Calculations on Cs2GeF6 (Fm-3m) with HSE06@PBE yield a theoretical minimum direct energy gap of 8.691 eV. Calculations on the gallium antimonide GaSb (-3% isotropic strain within the (110) plane) with MGGAC yield a theoretical minimum direct energy gap of 1.597 eV. Measurements on unstrained GaSb (F-43m) find a band gap of 0.67 eV. With HSE, we obtain for beta-TeO3 (at 8 gigapascals) a theoretical minimum direct energy gap of 3.369 eV. Calculations on the hafnium aluminum fluoride HfAl2F8 (C2/m) (+1% isotropic strain within the (010) plane) with TM yield a theoretical minimum direct energy gap of 2.866 eV. Calculations on BeMg4S4Te (R3m) with HSEsol yield a theoretical minimum direct energy gap of 1.842 eV and a directionally averaged hole effective mass (harmonic mean) of 0.402 m0. Calculations on the zinc tin sulfide Zn2SnS4 (I-4) (using the Zn2SnSe4 cell parameters) with HSE yield a theoretical minimum direct energy gap of 2.292 eV. Calculations on C7H6N4Se (P-1) with PBE0 yield a theoretical minimum direct energy gap of 3.306 eV. With HSE, we obtain for the sodium gold phosphide NaAuP2 (Cm) a theoretical minimum direct energy gap of 1.890 eV. Calculations on a sheet of orthorhombic SiAs2 (Pbam) (1 layer) with LDA yield a theoretical minimum direct energy gap of 1.445 eV. With HSE, we obtain for Ga6PAs4Sb (Pmm2) a theoretical minimum direct energy gap of 1.169 eV. Calculations on Mg3AlGaSe6 (R3m) (+1.5% uniaxial strain along [1-100]) with HSE06+D3(BJ) yield a theoretical minimum direct energy gap of 0.598 eV. With HSE, we obtain for the (100) face of lead cadmium tin telluride PbCdSnTe3 (Imm2) (4.4 Å thin film) (remark: doubtful: the k-points may have missed a band edge, or a crossing of bands) a theoretical minimum direct energy gap of 1.871 eV. With HSE, we obtain for Ca5B3O9F (Cm) (-0.75% uniaxial strain along [010]) a theoretical minimum direct energy gap of 6.059 eV. With HSE, we obtain for the scandium zinc indium oxide ScZn3InO6 (R3m) (at 8 gigapascals) a theoretical minimum direct energy gap of 3.213 eV. Calculations on MgBeSn2P2As2 (P1) with DD-r2SCANH yield a theoretical minimum direct energy gap of 1.669 eV. With HSE, we obtain for ordered Al0.25In0.75P0.25Sb0.625As0.125 (Cm) a theoretical minimum direct energy gap of 0.649 eV.